Experimental results

According to lab measurements, FeS2 (pyrite, Pa-3, 12 atoms per cell) has a cell volume V of 158.3 Å³. According to lab measurements, RbZn2P2HO8 (P-1, Z = 2, 298 K, diffraction) has a cell volume V of 417.9 Å³. In the laboratory, Li2MoF6 (P42/mnm, 18 atoms per cell, diffraction) shows a cell volume V of 201.8 Å³. In the laboratory, LuCu4Au (F-43m, 24 atoms per cell, polycrystal, 295 K, powder X-ray diffraction) shows a cell volume V of 350.6 Å³. In the laboratory, C12H6N2S3 (P-1, Z = 2, 150 K, diffraction) shows a cell volume V of 573 Å³. In the laboratory, Na2BeF4 (trigonal, P-3m1, 14 atoms per cell) shows a cell volume V of 172.9 Å³. According to lab measurements, Yb2Te2S2O13 (P-1, Z = 2, 298 K, diffraction) has a cell volume V of 551.4 Å³. According to lab measurements, MnGaNiRu (alloy, F-43m, Z = 4, 295 K, powder XRD) has a cell volume V of 207.7 Å³. According to lab measurements, K2NiF4 (tetragonal, I4/mmm, Z = 2, X-ray powder diffraction) has a cell volume V of 209.8 Å³. According to lab measurements, C6HF4N (P21/c, Z = 4, 103 K, diffraction) has a cell volume V of 551.4 Å³. According to lab measurements, C2H6O4S (Fdd2, 104 atoms per cell, 220 K, diffraction) has a cell volume V of 1113 Å³. In the laboratory, Ni2B (CuAl2 type, I4/mcm, Z = 4) shows a cell volume V of 105.7 Å³. According to lab measurements, VAl3 (tetragonal, I4/mmm, Z = 2) has a cell volume V of 118.9 Å³. In the laboratory, Ta (bcc, Im-3m, 2 atoms per cell) shows a cell volume V of 36.59 Å³. In the laboratory, Th11Ru12C18 (I-43m, Z = 2, diffraction) shows a cell volume V of 1247 Å³. According to lab measurements, CeV2Al20 (CeCr2Al20 type, Fd-3m, 184 atoms per cell) has a cell volume V of 3080 Å³. According to lab measurements, YNi2 (Fd-3m, 24 atoms per cell, diffraction) has a cell volume V of 366.1 Å³. According to lab measurements, CsK2Mn3P4ClO14 (P2/c, Z = 2, 293 K, diffraction) has a cell volume V of 764.1 Å³. According to lab measurements, CoSn2 (C16 (CuAl2 type), I4/mcm, Z = 4, X-ray diffraction) has a cell volume V of 220.6 Å³. According to lab measurements, Nd2Pd2O5 (P42/m, Z = 2, X-ray powder diffraction) has a cell volume V of 239.3 Å³. In the laboratory, RbNdP4O12 (P21/c, Z = 4, diffraction) shows a cell volume V of 997.7 Å³. According to lab measurements, SrOs4As12 (filled skutterudite, Im-3, Z = 2) has a cell volume V of 627.4 Å³. In the laboratory, BaZn2Sn2 (CaBe2Ge2 type, P4/nmm, 10 atoms per cell, X-ray diffraction) shows a cell volume V of 249.2 Å³. In the laboratory, Sn3BrF5 (P21/c, Z = 4, diffraction) shows a cell volume V of 694 Å³. According to lab measurements, BBr3 (P63/m, 8 atoms per cell, diffraction) has a cell volume V of 245.2 Å³. According to lab measurements, P2H12PbC4S4O4 (Pbcn, 108 atoms per cell, 296 K, diffraction) has a cell volume V of 1507 Å³. In the laboratory, PrFe2Si2 (I4/mmm, 10 atoms per cell, diffraction) shows a cell volume V of 162.1 Å³. In the laboratory, ZrNBr (R-3m, hexagonal axes, 18 atoms per cell, single crystal, single-crystal X-ray diffraction) shows a cell volume V of 335.9 Å³. In the laboratory, C12H8FN3 (P-1, 48 atoms per cell, 120 K, diffraction) shows a cell volume V of 472 Å³. In the laboratory, BaIn2Au2 (Pnma, 20 atoms per cell, 293 K, diffraction) shows a cell volume V of 510.2 Å³. According to lab measurements, Ba3GdInS6 (R-3c, hexagonal axes, Z = 6, 153 K, diffraction) has a cell volume V of 1744 Å³. In the laboratory, FeH (hcp Fe sublattice, P63/mmc, Z = 2, 80 K, hydrogen-deficient, H/Fe 0.65 to 0.81, quenched from high pressure, X-ray diffraction) shows a cell volume V of 27.37 Å³.